First-principles data

DFT (PBEsol) gives AgCu4Ir [P3m1] a ΔE_f of 0.15 eV/atom.
r2SCAN meta-GGA predicts that Au6Ag5Pd [C2/m] has a ΔE_f of -0.07 eV/atom.
r2SCAN meta-GGA gives orthorhombic Ni3La4O10 [Cmce] a ΔE_f of -2.69 eV/atom.
MS0 gives Sc2NiAl [P4/mmm] a ΔE_f of -0.47 eV/atom.
r2SCAN meta-GGA gives HoOs2B2 [Fddd] a ΔE_f of -0.55 eV/atom.
r2SCAN meta-GGA gives Sn3AlHf5 [P63/mcm] a ΔE_f of -0.46 eV/atom.
r2SCAN meta-GGA gives Zn2Au4La [I4/mmm] a ΔE_f of -0.57 eV/atom.
r2SCAN meta-GGA predicts that In7Pt4Ca3 [C2/m] has a ΔE_f of -0.75 eV/atom.
As measured, ScP (Fm-3m) has a formation enthalpy of -343 kJ/mol, or -1.78 eV/atom (298 K, Knudsen effusion at 1767-2209 K). r2SCAN meta-GGA predicts that ScP [P63/mmc] has a ΔE_f of -1.64 eV/atom.
PET-OMat-S+D3(BJ) (machine-learned potential) predicts that ordered Rb0.8Cs0.2I [Immm] has a ΔE_f of -1.76 eV/atom.
DFT (PBEsol) gives InNi4Lu [F-43m] a ΔE_f of -0.42 eV/atom.
r2SCAN0 gives Rb3Ba2W2O12As [P1] a ΔE_f of -2.43 eV/atom.
r2SCAN+rVV10 gives PbFCl-type EuIF a ΔE_f of -3.07 eV/atom.
r2SCAN meta-GGA gives Ni2HfLaSi2 [P-3m1] a ΔE_f of -0.83 eV/atom.
PET-OMat-S (machine-learned potential) predicts that MoW4Nb3 [I4/mmm] (ordered I4/mmm structure with 50% unlike-atom pairs) has a ΔE_f of -0.03 eV/atom.
DFT (PBEsol) predicts that Sn2CuLa3 [Pnma] has a ΔE_f of -0.62 eV/atom.
rev-vdW-DF2 predicts that ordered In0.5Ga0.5Cl3 [C2] has a ΔE_f of -1.23 eV/atom.
r2SCAN+U+rVV10 gives Cu2Hg2SnO5 [P-1] a ΔE_f of -0.89 eV/atom.
Experimentally, AgGaTe2 (I-42d) has a formation enthalpy of -119.6 kJ/mol (298 K, EMF). vdW-DF3-opt2 predicts that AgGaTe2 [I-42d] has a ΔE_f of -0.21 eV/atom.
Experiment gives Na2Si2O5 (P21/c) a formation enthalpy of -2473.6 kJ/mol (monoclinic, 298 K). r2SCAN meta-GGA predicts that Na2Si2O5 [P21/c] has a ΔE_f of -2.73 eV/atom.
r2SCAN+rVV10 predicts that AlTi2N [P63/mmc] has a ΔE_f of -1.33 eV/atom.
r2SCAN meta-GGA gives Sr2Bi2O2S3 [C2/m] a ΔE_f of -1.72 eV/atom.
r2SCAN meta-GGA gives MgGe2S2 [P-3m1] a ΔE_f of -0.80 eV/atom.
Experiment gives Cu2Mg (Fd-3m) a formation enthalpy of -35 kJ/mol (C15). SCAN gives C15 Cu2Mg a ΔE_f of -0.18 eV/atom.